First-principles data

According to the study of adsorption in HSE06 (starting from r²SCAN's structures), a B20 RuGe(210) slab (P213, cubic) has a HSE06 adsorption energy of O of 0.55 eV, a HSE06 adsorption energy of S of -1.55 eV and an E_ads(O) − E_ads(S) (HSE06) of 2.097 eV.

At the r2SCAN level, tetragonal ScZrCo2 (P4/mmm, tetragonal) shows a real part of the dielectric function at 633 nm of 10 and an imaginary dielectric function ε2(633 nm) of 16.

According to r2SCAN, SrCu3Au2 (P6/mmm) has a worst-axis resistivity scaling figure of merit ρ0 × λ of 17.4 ×10⁻¹⁶ Ω m².

At the r²SCAN+rVV10 with HSE06 band edges level, P on S's site in BaTeS3 (Pnma) (site 8d at 0.12 0.51 0.84) shows a luminescence band width at 300 K for capture of an electron by the defect with charge 0 of 0.37 eV.

According to r2SCAN, hexagonal La5AgSn3 (P63/mcm, hexagonal) has a bulk elastic modulus of 53 GPa.

At the rSCAN level, trigonal MoPt4S6Se4 (P3m1, trigonal) shows a mean density of states in a window of roughly ±0.4 eV centred on EF of 0.235 states/eV per atom.

According to HSE06, electrons in β-GeSe2 (P21/c) has a Seebeck coefficient (1e+18 cm⁻³ doping, 900 K) of -648 μV/K, a Seebeck coefficient (1e+19 cm⁻³ doping, 900 K) of -449 μV/K, a Seebeck coefficient (1e+20 cm⁻³ doping, 900 K) of -253 μV/K and a Seebeck coefficient (1e+21 cm⁻³ doping, 900 K) of -77 μV/K.

According to r²SCAN+rVV10, orthorhombic SrY2O4 (Pnma, orthorhombic) has a V/N of 14.5 Å^3/atom. Measurements on it find a volume of 14.58 Å³/atom (diffraction).

At the r2SCAN level, hexagonal PrPdIn (P-62m, hexagonal) shows a worst-axis resistivity scaling figure of merit ρ0 × λ of 23.9 ×10⁻¹⁶ Ω m².

At the r2SCAN level, rhombohedral Li3Tl3PdO8 (R-3m, rhombohedral) shows a V/N of 12.2 Å^3/atom.

At the r2SCAN level, tetragonal ZnGa2SiAs4 (I-42m, tetragonal) shows a Δa/a (%) per 1% ΔV/V of 0.34 and a percentage change in lattice constant c for a volume change of 1% of 0.33.

According to r2SCAN, orthorhombic ScCoGa4 (Cmcm, orthorhombic) has a calculated band gap of 0.00 eV.

According to r2SCAN, orthorhombic TbCoSi2 (Cmcm, orthorhombic) has an intraband plasma frequency Ωp of 4.7 eV, a Fermi-surface rms of the electron group velocity of 0.57 ×10⁶ m/s, a Fermi-level density of states g(EF) summed over spin of 0.42 per eV per atom, an electron–phonon mass-enhancement parameter λ of 0.48, a transport e-ph coupling strength (λtr) of 0.49 and a λtr-weighted median phonon energy of 16 meV.

At the r2SCAN level, monoclinic AgBi(CO3)2 (C2/c, monoclinic) shows a Vzz(C) of 3.78 ×10²¹ V/m² and an asymmetry parameter η of the C EFG tensor of 0.32.

According to PET-OMat-S (machine-learned potential), BaRu2SiP (I4mm) has a V/N of 20.6 Å^3/atom.

According to r²SCAN+U, NiSeO2 (P1) has a largest spin magnetic moment in an atom-centered sphere of 1.60 μ_B.